Lattice constant c: theory against experiment

Pd25Ge9 (P-3). In the lab it is 10.605 Å and 10.6 Å (X-ray diffraction). Calculations give 10.64 Å with r2SCAN meta-GGA.

hollandite TiO2. In the lab it is 2.97 Å (hollandite TiO2(H)). Calculations give 2.96 Å with r2SCAN meta-GGA.

URhAl (P-62m). In the lab it is 4.019 Å. Calculations give 4.135 Å with DFT (PBEsol).

tetragonal KO2 (I4/mmm). Measurements give 6.72 Å (C11a type, tetragonal), 6.699 Å (diffraction) and 6.74 Å (CaC2 type). Calculations give 6.588 Å with DFT (PBEsol), 6.934 Å with BEEF-vdW and 6.398 Å with DFT-LDA.

Na4NpO5 (I4/m). Measurements give 4.616 Å (298 K, diffraction). Calculations give 4.584 Å with DFT (PBEsol).

Cs3TaO8 (I-42m). Experiment gives 8.343 Å (powder X-ray diffraction) and 8.36 Å (K3CrO8 type). Calculations give 8.291 Å with r2SCAN meta-GGA, 7.927 Å with DFT-LDA and 8.199 Å with DFT (PBEsol).

La2Ni2In (P4/mbm). In the lab it is 3.891 Å (tetragonal Mo2FeB2 type, single crystal, powder XRD). Calculations give 3.824 Å with DFT (PBEsol), 3.882 Å with DFT (PBE) and 3.868 Å with r2SCAN meta-GGA.

Mg2Er Laves phase. Measurements give 9.736 Å (MgZn2 type). Calculations give 9.81 Å with DFT (PBEsol).